First-principles data

When Ti₂WGe₂ (space group P4/mbm, No. 127) is calculated with DFT-PBEsol (remark: without LO-TO splitting), the highest zone-center phonon is 346 cm⁻¹.

We ran DFT-r2SCAN on CuFeCr₄S₈ (space group F-43m, No. 216) and found that its formation energy is -0.94 eV per atom.

When CaMg₂F₆ (space group C2/m, No. 12) (300 K) is calculated with DFT-r2SCAN, the lattice thermal conductivity (a) is 4.4 W/(m K), the lattice thermal conductivity (b) is 6.6 W/(m K) and the lattice thermal conductivity (c) is 4.4 W/(m K).

We ran DFT-r2SCAN on MgIrO₄ (space group Pnc2, No. 30) and found that its volume is 10.7 Å³ per atom.

We ran DFT-HSE06 on trinickel tellurate (Ni₃TeO₆) (space group R-3, No. 148) and found that its theoretical least direct gap is 3.79 eV and its theoretical band gap with spin-orbit coupling is 3.77 eV. In the lab, Ni3TeO6 (R3) shows a band gap of 2.6 eV (single crystal, optical transmittance) and an optical gap of 2.6 eV (roughly, the onset of strong interband transitions, at 4.2 and 300 K, from optical transmittance, on a single crystal).

We ran DFT-HSE06 on a TbBi₂O₄Br(102) slab (space group P4/mmm, No. 123) (O termination above O and Bi, from the bulk band edges) (remark: 4f levels left out) and found that its surface ionization energy is 6.33 eV.

When NiCrSbO₆ (space group P4₂nm, No. 102) is calculated with r2SCAN+U, the theoretical band gap is 0.22 eV.

We ran SevenNet-0+D3(BJ) (machine-learned potential) on a 2D sheet of Ta₃TeI₇ (space group P6₃mc, No. 186) (2L) and found that its cleavage energy is 0.36 J/m².